Computed values

compound, symmetry, system, method, remark, result, measured
V2BiRb3O8, P-3m1, -, r2SCAN, -, average Bader charge of Rb 0.87 e; average Bader charge of Bi 2.08 e; average Bader charge of V 2.22 e; average Bader charge of O -1.14 e, -
BaMn2(PO4)2, R-3, -, r2SCAN+U and HSE06, -, highest polar longitudinal optical phonon frequency 1175 cm^-1, -
MgCaK2As2, P-4m2, -, r2SCAN+rVV10 shifted to the HSE06 gap, -, refractive index perpendicular to the c axis at 589 nm 2.91; refractive index nc at 589 nm 2.77, -
Ag2RaSiS4, I222, keeping the RaAg2SiSe4 lattice, mBEEF, -, electron effective mass 0.33 m_e, -
HgRb2GeSe4, I-42m, -, PET-OMAD-S (machine-learned potential), -, lowest optical-branch frequency at the BZ center (negative for an imaginary mode) 36.44 cm^-1, -
Pt2Pd2Co, I4/mmm, "(101) surface, a half layer of Co termination above Pd", r2SCAN, -, "Co surface-atom displacement along the outward normal, referenced to the slab center -0.28 angstrom", -
ScInAs2O8, I-4m2, -, r2SCAN, -, Raman shift Δν̃ of the most intense peak 900 cm^-1; area fraction of the most intense Raman line in per cent 37; Raman efficiency (strongest line) 230 ×10⁻⁹ per cm per sr; total Raman scattering efficiency S 630 ×10⁻⁹ per cm per sr; average electronic dielectric constant 3.75, -
Al3Ga4MgLa2, P-4m2, -, r2SCAN, -, main component Vzz of the EFG tensor at La 4.54 ×10²¹ V/m²; EFG asymmetry parameter η at the La site 0.52; magnitude of the La quadrupole coupling constant 22.6 MHz; position of the highest-frequency peak in the lanthanum NQR spectrum 4.71 MHz; main component Vzz of the EFG tensor at Mg -0.98 ×10²¹ V/m²; EFG asymmetry parameter η at the Mg site 0.00, -
Sn2Sb2Te5, P-3m1, -, r2SCAN+rVV10, -, EF-referenced center of mass of the occupied Sb 5p partial DOS -4.19 eV; electron occupation of the 5s subshell per tellurium atom 1.8; EF-referenced center of mass of the occupied Te 5s partial DOS -11.61 eV; electron occupation of the 5p subshell per tellurium atom 4.2; EF-referenced center of mass of the occupied Te 5p partial DOS -3.15 eV, -
CuNa2F5, Imm2, -, r2SCAN, -, electron occupation of the 3d subshell per copper atom 8.7; occupied Cu 3d band center relative to the valence band maximum -3.52 eV; electron occupation of the 2p subshell per fluorine atom 5.7; occupied F 2p band center relative to the valence band maximum -2.17 eV, -
hexagonal WSe2 (0001) on hexagonal MoSe2 (0001), -, -, r2SCAN+rVV10 with HSE06 band edges, -, band offset VBM(WSe2) − VBM(MoSe2) 0.169 eV; band offset CBM(WSe2) − CBM(MoSe2) 0.183 eV, "the interface of WSe2 with MoSe2: valence band offset = 0.3 eV (WSe2's edge is the higher, approximate value, stacked monolayer heterobilayer)"
beta-Si3N4, P63/m, Al on Si's site next to O on N's site, HSE06, -, metastable acceptor ionization energy (0/-) 5.31 eV; metastable acceptor level (0/-) below Ec 0.46 eV, -
monoclinic Ag2SiS3 (10-1) on trigonal BaMg2P2 (0001), -, -, r2SCAN+rVV10, -, W_sep 0.569 J/m²; shortest nearest-neighbour distance across the interface 2.43 angstrom; interface dipole (ID) 0.624 eV, -
Si4Ge3Sn, R3m, -, r2SCAN+SOC, -, theoretical electronic band gap 0.0 eV, -
PtP2O6, Pmna, "(001) surface, ending in half a plane of O over 2 O and PtP2", r2SCAN, -, bulk CBM minus lowest unoccupied surface-state energy 2.03 eV; isotropic surface stress f (tensile positive) 0.9 N/m, -
Pd7Ba3Ge4, C2/m, -, r2SCAN, -, density of states at the Fermi level 0.51 per eV per atom, -
Fe6NiGa2, Immm, -, r2SCAN, -, site-projected magnetic moment of Ni 0.91 μ_B; site-projected magnetic moment of Ga -0.10 μ_B, -
Zn2PdZr2, C2/m, -, r2SCAN, -, intraband plasma frequency 3.08 eV; square root of the mean-square Fermi velocity 2.90 ×10⁵ m/s; ρ0 × λ 16.3 ×10⁻¹⁶ Ω m²; lowest free-carrier plasma energy 2.78 eV; maximum plasma energy ħω_p 3.58 eV; product of resistivity and electron mean free path along the most favourable axis 12.1 ×10⁻¹⁶ Ω m², -
Tl4CePu3S8, R-3m, -, r2SCAN+rVV10, -, ΔEf -1.6 eV per atom, -
Ni4MnSb, C2/m, -, r2SCAN, -, slope of ln(magnetic moment) vs. ln(volume) 0.90; bulk modulus 166 GPa, -
Sr4BiI5, C2/m, "Li on Sr's site, site 4i at 0.5 0 0.76, in the growth that favours it most", r2SCAN+rVV10 with HSE06 band edges, further charges may be stable, midgap formation energy 0.54 eV, -
zinc-blende ZnS, -, uniaxially strained by -2% along [001], PBEsol, -, theoretical Eg^dir 2.048 eV, "ZnS (sphalerite, F-43m): band gap = 3.8 eV (p-type)"
TiW2HfSi4, Pm, -, HSE06, doubtful: it includes the strain energy of another functional's geometry, ΔEf -0.4 eV per atom, -
Al2FeMn, Cmcm, -, r2SCAN, -, net magnetization 0.7 μB per atom, "Al2FeMn (alloy, Pm-3m): saturation moment per atom = 0.44 μB (2 K, SQUID)"